Formula & Space group & Case & Theory & Calculated band-gap energy [eV] & experimental value \\
\hline
HfK$_{2}$S$_{2}$Se & #63 & - & HSE06 hybrid DFT & 2.38 & - \\
CuO & #12 & - & HSE06 hybrid DFT & 1.67 & - \\
CrPt6Au & P4/mmm & no spin & GGA-PBEsol & 0.00 & - \\
AlGa$_{3}$P$_{4}$ & #38 & - & HSE06 hybrid DFT & 1.77 & - \\
wurtz-kesterite Ag$_{2}$S$_{4}$SiZn & - & under biaxial strain of +3% in the (010) plane & HSE06 hybrid DFT & 2.72 & unstrained Ag2S4SiZn (Pc): optical gap 3.28 eV (at an unstated temperature, by diffuse reflectance spectroscopy) \\
O$_{5}$SbTa & #2 & - & DD-r2SCANH with spin-orbit coupling & 5.32 & - \\
C$_{10}$H$_{12}$N$_{4}$OS & #2 & - & HSE06 hybrid DFT & 4.32 & - \\
Cu$_{6}$In$_{2}$N & #225 & in the Ni$_{6}$In$_{2}$N lattice & HISS & 0.00 & - \\
Pd$_{5}$Sn & #65 & (100) surface, film thickness 8.0 Å & HSE06 hybrid DFT & 0.00 & - \\
InY$_{2}$Zn & #123 & uniaxial [001] strain of +2.4%, laterally clamped & HISS & 0.00 & - \\
Eu$_{4}$MgO$_{12}$Ti$_{3}$ & #2 & - & HSE06 hybrid DFT & 0.14 & - \\
Au$_{4}$BaPt & #65 & external pressure of 2 GPa & HSE06 hybrid DFT & 0.00 & - \\
AmBr3 & Cmcm & - & r2SCAN+rVV10 & 0.00 & - \\
CaCl$_{2}$ & #136 & (101) surface, film thickness 13.9 Å & HSEsol & 6.32 & bulk CaCl2 (Pnnm): band gap 10.5 eV (single crystal, XPS and quantum yield) \\
HfPdZn4 & P6/mmm & - & MS2 & 0.00 & - \\
Y2AuPd3 & P4mm & +1.5% uniaxial strain along [100] & HSE06 hybrid DFT & 0.00 & - \\